| Crystal | Symmetry | Case | Functional | Remark | Result | expt. |
|---|---|---|---|---|---|---|
| ZrCr2CP | Cmcm | - | DFT-r2SCAN | - | D(EF) 0.41 per eV per atom | - |
| samarium pyrosilicate | P1̄ | - | DFT-r2SCAN | - | shear modulus 42.3 GPa; E 110 GPa; Poisson's ratio (μ) 0.30; ρ 5.24 g/cm^3; bulk modulus 83.7 GPa; A^U 2.0 | density 5.26 g/cm³ (type F (triclinic), powder, X-ray density) |
| Y₅PS₄ | I4/m | - | DFT-r2SCAN | - | electric field gradient Vzz at P 0.64 ×10²¹ V/m²; η of the EFG at P 0.00; electric field gradient Vzz at S 0.44 ×10²¹ V/m²; η of the EFG at S 0.41; magnitude of e²qQ/h at the S site 0.744 MHz; maximum sulfur nuclear quadrupole resonance (NQR) frequency 0.382 MHz | - |
| Rb2KRuF6 | Fm-3m | - | DFT-PBEsol | - | net spin moment 0.10 μ_B/atom | - |
| La2Ir3GaGe4 | P-4m2 | - | DFT-r2SCAN | - | D(EF) 0.57 per eV per atom | - |
| ferroelectric lithium metatantalate | - | - | DFT-HSE06 | - | V/N 10.5 Å3/atom | volume 10.57 Å³/atom (293 K, diffraction) |
| Sc2Zn3Al | P63/mmc | - | DFT-r2SCAN | - | d ln M/d ln V 1.74; bulk modulus 92.3 GPa | - |
| GaN(110) (F4̄3m) on a BN(0001) (P6₃/mmc) substrate | - | - | r²SCAN+rVV10 with HSE06 band edges | - | hole barrier from GaN into BN 0.30 eV; electron barrier from BN into GaN -2.22 eV | - |
| CdUO4 | Cmmm | at 300 K | DFT-r2SCAN | - | median free path ℓ of the phonons that carry heat 29 nm; thermal-conductivity-weighted median phonon group velocity 2.7 km/s; median relaxation time of heat-carrying phonons 11 ps | - |
| Ca₃Pd₄Sn₂P₂ | P3̄m1 | - | DFT-HSE06 | - | bandgap calculated with spin–orbit coupling (SOC) 0.00 eV | - |
| Ba₂Nb₂O₇ | Cmc2₁ | oxygen-site vacancy (V_O), crystallographic site 4a located at 0, 0.3, 0.21 | r²SCAN with HSE06 band edges | further charges may be stable | spectral width of the emission at room temperature (h⁺ capture, initial q = +1) 0.61 eV | - |
| Ta₁₉Hf₁₁.₂O₆₉.₈ glass | - | - | r²SCAN+rVV10 | a learned potential made the glass | isochoric specific heat capacity from harmonic phonons at 500 K 0.336 J/(g K); isochoric specific heat capacity from harmonic phonons at 600 K 0.348 J/(g K) | - |